DFT results

When Nb2SiC [P63/mmc] is calculated with LAK, the mean density of states in a window of roughly ±0.2 eV centred on EF is 0.306 states/eV per atom. We ran SCAN+rVV10 on BaScPd2Ga2 [P-3m1] and found that its mean density of states in a window of roughly ±0.2 eV centred on EF is 0.671 states/eV per atom. We ran DFT (LDA) on V2Os [P-3m1] and found that its mean density of states in a window of roughly ±0.2 eV centred on EF is 0.581 states/eV per atom. We ran r²SCAN+SOC on Ta3Nb3In2 [I4mm] and found that its mean density of states in a window of roughly ±0.2 eV centred on EF is 0.560 states/eV per atom. We ran DFT-HSE06 on HgSnBi2 [Pmmn] and found that its mean density of states in a window of roughly ±0.2 eV centred on EF is 0.406 states/eV per atom. When BaLaPd2P2 [P-3m1] is calculated with DFT (LDA), the mean density of states in a window of roughly ±0.2 eV centred on EF is 0.264 states/eV per atom. We ran OFR2 on HfNb3 [P4/mmm] and found that its mean density of states in a window of roughly ±0.2 eV centred on EF is 1.662 states/eV per atom and its average vF is 4.270 10⁵ m/s. We ran DFT-r2SCAN on Sr6In2O [Fm-3m] (-1% axial strain in the [111] direction) and found that its mean density of states in a window of roughly ±0.2 eV centred on EF is 1.121 states/eV per atom, its E_strained − E_unstrained is 0.542 meV per atom and its uniaxial normal stress (compression negative) is -0.531 GPa. When TiIrGe [P-6m2] is calculated with DFT-r2SCAN, the mean density of states in a window of roughly ±0.2 eV centred on EF is 0.655 states/eV per atom, the average vF is 4.318 10⁵ m/s, the Hill shear modulus is 81.71 GPa, the Young's modulus E in the Hill approximation is 216.9 GPa, the energy per atom referenced to the Pnma structure is 30.02 meV per atom and the ν_VRH is 0.327. We ran OFR2 on NiCu5Sn2 [Amm2] and found that its mean density of states in a window of roughly ±0.2 eV centred on EF is 0.370 states/eV per atom. We ran optB88-vdW on Ba4TeSI2 [P2/m] and found that its mean density of states in a window of roughly ±0.2 eV centred on EF is 0.529 states/eV per atom. We ran rMS-RPBEl on Mn3N2 (manganese(II) nitride) [I4/mmm] (remark: not the ground state) and found that its mean density of states in a window of roughly ±0.2 eV centred on EF is 0.732 states/eV per atom, its spin polarisation in the vicinity of the Fermi level is -17.28 % and its highest spin magnetic moment among all atomic sites is 2.910 Bohr magnetons. In experiments on Mn3N2 (I4/mmm), the ordered moment is 3.4 μB (for Mn, 11 K, neutron powder diffraction). When the (100) face of LaRuGe3 [I4mm] (film thickness 4.4 Å) is calculated with optB88-vdW, the mean density of states in a window of roughly ±0.2 eV centred on EF is 0.555 states/eV per atom. When Pd2AgSn2 [P-3m1] is calculated with optB88-vdW, the mean density of states in a window of roughly ±0.2 eV centred on EF is 0.293 states/eV per atom. We ran DFT-r2SCAN on YHfFe2CGe2 [Cm] and found that its mean density of states in a window of roughly ±0.2 eV centred on EF is 0.456 states/eV per atom. We ran AM05 on TiNb2Al2 [P4/mbm] and found that its mean density of states in a window of roughly ±0.2 eV centred on EF is 0.788 states/eV per atom. We ran DFT-HSE06 on the (11-20) face of Hf3N [P6322] (film thickness 8.3 Å) and found that its mean density of states in a window of roughly ±0.2 eV centred on EF is 0.673 states/eV per atom. We ran vdW-DF2 on the (010) face of Ti5Nb [Amm2] (film thickness 9.8 Å) and found that its mean density of states in a window of roughly ±0.2 eV centred on EF is 1.517 states/eV per atom. When Pt4CuAl3 [P2/m] (lattice parameters set to Ag4CuAl3 values) is calculated with DFT-PBEsol, the mean density of states in a window of roughly ±0.2 eV centred on EF is 0.324 states/eV per atom, the Hill shear modulus is 44.69 GPa, the Young's modulus E in the Hill approximation is 119.2 GPa, the ν_VRH is 0.333, the longitudinal wave velocity of the polycrystalline aggregate is 3.794 km s⁻¹ and the isotropic aggregate VS is 1.897 km s⁻¹. When HfTaMoRu [P4mm] is calculated with PBEsol+SOC, the mean density of states in a window of roughly ±0.2 eV centred on EF is 0.742 states/eV per atom and the average vF is 3.941 10⁵ m/s. When Fe5Ir [Amm2] is calculated with DFT-HSE06, the mean density of states in a window of roughly ±0.2 eV centred on EF is 0.458 states/eV per atom and the spin polarisation in the vicinity of the Fermi level is -38.12 %. We ran DFT-PBEsol on Ta2NiAs [P21/m] (-1% biaxial strain in the (100) plane) and found that its mean density of states in a window of roughly ±0.2 eV centred on EF is 0.502 states/eV per atom, its E_strained − E_unstrained is 3.013 meV per atom and its average in-plane stress (σxx + σyy)/2 (tensile > 0) is -3.201 GPa. When Nb2GaC (niobium gallium carbide) [R3m] is calculated with WC, the mean density of states in a window of roughly ±0.2 eV centred on EF is 0.390 states/eV per atom and the average vF is 4.802 10⁵ m/s. When VCu3 [Pm-3m] is calculated with r²SCAN+rVV10, the mean density of states in a window of roughly ±0.2 eV centred on EF is 0.531 states/eV per atom, the average vF is 4.003 10⁵ m/s, the spin polarisation in the vicinity of the Fermi level is -8.25 % and the highest spin magnetic moment among all atomic sites is 2.346 Bohr magnetons.